## ScOCl (Pmmn)
r2SCAN results
density-of-states mass of the electrons: 4.46 mₑ
electron mass in the lightest direction: 0.88 mₑ
electrons' distance to the next band at their edge: 0.11 eV
density-of-states mass of the holes: 3.05 mₑ
hole mass in the lightest direction: 1.25 mₑ
hole mass in the heaviest direction: 5.68 mₑ

## GdPdCd (P-62m)
PBE results
density: 9.25 g/cm³
energy above competing phases: -7 meV/atom
cohesive energy: 3.40 eV/atom
states at Fermi level: 0.89 per eV per atom

## NaGeCl3 (R-3)
r2SCAN+rVV10 results
calculated band gap: 4.00 eV

## B2PSb (R3m), +2% equibiaxial strain in (0001)
PBEsol on HSE06 bands + SOC results
electron mobility at 300 K (mean over directions): 378.4 cm²/(V s)
electron mobility at 300 K (in the strained plane, on average): 418.0 cm²/(V s)
electron mobility at 300 K (normal to the strained plane): 299.0 cm²/(V s)

## ZrFe2Co4P4 (Amm2)
r2SCAN results
shear modulus: 118.5 GPa
Young's modulus: 294 GPa

## InGaN2 (R-3m), -1% equibiaxial strain in (0001)
PBEsol results
strain normal to the (0001) plane: 0.470 %

## La3CuO6 (P2/m), spin-unpolarized
r2SCAN results
density: 6.44 g/cm³
cohesive energy: 6.25 eV/atom

## AgNi (P-3m1)
PET-OMat-S (machine-learned potential) results
elastic constant C44: 28.13 GPa
Poisson's ratio (Hill average): 0.366
longitudinal speed of sound in a polycrystal: 4.244 km/s
transverse speed of sound in a polycrystal: 1.948 km/s
elastic Debye temperature: 268.9 K

## L10 PtZn
optB88-vdW results
lowest optical phonon at the zone centre (negative if imaginary): 144.3 cm⁻¹

## K2NaSbS3 (Cc)
r2SCAN results
energy of formation: -1.10 eV per atom

## NbSSe, atomically thin sheet, biaxial in-plane strain ε = +3%
r2SCAN results
calculated band gap: 0.00 eV

## cubic perovskite LiBaF3, uniaxial strain ∥ [001]: +1%
WC results
energy relative to the unstrained cell: 0.248 meV/atom
uniaxial stress, positive in tension: 1.157 GPa

## wurtzite ZnSe (P63mc)
PBEsol results
volume: 22.3 Å³ per atom
expt.: volume 22.39 Å³/atom (diffraction)

## ScTc2Si (Fm-3m)
r2SCAN results
density: 7.65 g/cm³
cohesive energy: 5.57 eV/atom
states at Fermi level: 1.01 per eV per atom

## TiNb3 (P4/mmm)
PET-MAD-S 1.6 (machine-learned potential) results
lowest optical phonon at the zone centre (negative if imaginary): 108.5 cm⁻¹

## CsCuS2 (Cmcm)
r2SCANh results
volume: 33.0 Å³ per atom

## TaCN3 (R-3c)
HSE06 results
energy of formation: -0.32 eV per atom

## 3R-MoS2 (R3m)
LDA results
lowest optical phonon at the zone centre (negative if imaginary): 292.4 cm⁻¹

## Ag3Co2F7 (P1)
r2SCAN+U results
energy of formation: -1.75 eV per atom

## Hf3As (C2/c)
r2SCAN results
shear modulus: 75 GPa
Young's modulus: 191 GPa

## CsPdPb (P42/mmc)
r2SCAN results
energy of formation: -0.25 eV per atom

## Bi2S3 (P63mc)
r2SCAN results
electronic permittivity by r2SCAN: 11.29
expt.: Bi2S3 (orthorhombic, Pnma): electronic permittivity 10.9

## Mg3GaBN4 (P2/m)
PBE results
density: 3.12 g/cm³
energy above competing phases: 15 meV/atom
cohesive energy: 4.60 eV/atom

## KFeO3 (Fd-3m), transition: Curie
r2SCAN+U fit to orders, Monte Carlo results
Curie temperature by the fit to orders: 139 K

## W2S3Se (Pmn21), sheet, 1 layer
PBE+D3(BJ) results
cleavage energy: 0.56 J/m²

## LiCu2As2 (I4/mmm)
r2SCAN results
energy of formation: -0.24 eV per atom

## Tl2SiS3 (P-1)
rev-vdW-DF2 results
density: 5.60 g/cm³
energy above competing phases: -13 meV/atom
expt.: density 5.62 g/cm³ (triclinic, calculated from lattice parameters, X-ray)

## WSSe (Cm), atomically thin sheet, layer number N = 1
PBE+D3(BJ) results
cleavage energy: 0.55 J/m²

## Mo5Ni4As4 (I4/m), spin-unpolarized
PBE results
shear modulus: 59 GPa
Young's modulus: 162 GPa

## CsAg2F7 (C2/c)
r2SCAN results
energy of formation: -1.63 eV per atom

## ZrMnBe (Cmcm), double counting: fixed, kelvin: 600
PBEsol+DMFT at 600 K with a fixed double counting results
magnetic ions' share of the states at the poorer edge of the gap by DMFT, taken as 0 if there is no gap or a wide band sets it: 0.0 %

## brucite (Mg(OH)2)
the Bethe-Salpeter equation (on r2SCAN's bands) results
binding energy of the lowest singlet exciton by the Bethe-Salpeter equation: 0.913 eV
height of the first bright exciton above the lowest singlet: 0.000 meV
total oscillator strength of the first bright exciton: 5.28 per nm³
height of the lowest singlet exciton above the lowest triplet: 202.3 meV